First-principles data

Cu2MnSiTe4 (I-42m) by r2SCAN+rVV10 -> average volume per atom 26.8 A^3/atom
YNi2B2C (I4/mmm) by MACE-MPA-0 (machine-learned potential) -> average volume per atom 10.8 A^3/atom
AlBP2 (Pmn2_1), +2.4% [001] uniaxial strain by DFT (PBEsol) -> average volume per atom 15.8 A^3/atom
Sc3NiPt2In3 (P-62m) by r2SCAN meta-GGA -> average volume per atom 18.6 A^3/atom
Ba2NiF6 (P-3m1) by r2SCAN+U -> average volume per atom 14.3 A^3/atom
MgZn2InGaO6 (Pm) by DFT (PBEsol) -> average volume per atom 11.9 A^3/atom
TlInPuCl6 (Pc) by r2SCAN+U -> average volume per atom 29.8 A^3/atom
Al6N3As2Bi (Cm) by r2SCAN meta-GGA -> average volume per atom 17.0 A^3/atom
SrMgPdGe2 (F222) by HISS -> average volume per atom 20.7 A^3/atom
SrNiSi2 (Cmcm) by r2SCAN meta-GGA -> average volume per atom 18.2 A^3/atom
In4AsBi3 (P-43m) by HSE06 hybrid DFT -> average volume per atom 35.7 A^3/atom
MgZnGa4O8 (R3m) by DFT (PBEsol) -> average volume per atom 10.3 A^3/atom
Ga5As4Sb (R3m) by PET-OMAD-S (machine-learned potential) -> average volume per atom 23.8 A^3/atom
Rb2SrCuF6 (I4/mmm) by r2SCAN meta-GGA -> average volume per atom 16.9 A^3/atom
Zn5SeS4 (I-4m2) by HSE06+D3 -> average volume per atom 19.8 A^3/atom
spinel CdCr2Se4 (Fd-3m) by r2SCAN, at 300 K with vibrations -> average volume per atom 22.8 A^3/atom [lab value: volume = 22.12 Å³/atom (diffraction)]
ZnGa2Al4 (R-3m) by r2SCAN meta-GGA -> average volume per atom 16.0 A^3/atom
witherite (BaCO3) by HSE06+D3 -> average volume per atom 14.8 A^3/atom [lab value: volume = 15.19 Å³/atom (diffraction)]
Pb4Hf2Sb2O13 (Imm2) by r2SCAN meta-GGA -> average volume per atom 14.4 A^3/atom
GaAl2BP4 (R3m) by GFN1-xTB (tight binding) -> average volume per atom 19.4 A^3/atom
Li2AuAlSb2 (I-42d) by HSE06 hybrid DFT -> average volume per atom 21.5 A^3/atom
ilmenite NaSbO3 by r2SCAN meta-GGA -> average volume per atom 12.9 A^3/atom [lab value: volume = 12.92 Å³/atom (diffraction)]
Pd3PtGe2 (Ibam) by r2SCAN meta-GGA -> average volume per atom 15.7 A^3/atom
MgTiN2 (Pnma) by PET-OMat-S (machine-learned potential) -> average volume per atom 11.7 A^3/atom
B1 LiBr by DFT-LDA -> average volume per atom 18.7 A^3/atom [lab value: volume = 20.81 Å³/atom (diffraction)]
Cs3NaTe4 (Immm), -0.8% uniaxial strain along [001] by r2SCAN meta-GGA -> average volume per atom 49.8 A^3/atom
YGe3 (Cmcm), at a pressure of 2 GPa by DFT (PBEsol) -> average volume per atom 19.6 A^3/atom
La3Ni2O6 (I4/mmm), at a pressure of 2 GPa by MACE-MPA-0 (machine-learned potential) -> average volume per atom 14.3 A^3/atom [lab value: La3Ni2O6 (I4/mmm) at ambient pressure: volume = 13.83 Å³/atom (298 K, diffraction)]
MgMnSbO6 (P-31c) by r2SCAN+U -> average volume per atom 10.7 A^3/atom
HoMn12 (I-4m2) by r2SCAN meta-GGA -> average volume per atom 15.8 A^3/atom
Gd3GaS6 (Cmc21) by r2SCAN meta-GGA -> average volume per atom 23.5 A^3/atom
Na2BaBr4 (Cmcm) by r2SCAN+rVV10 -> average volume per atom 30.1 A^3/atom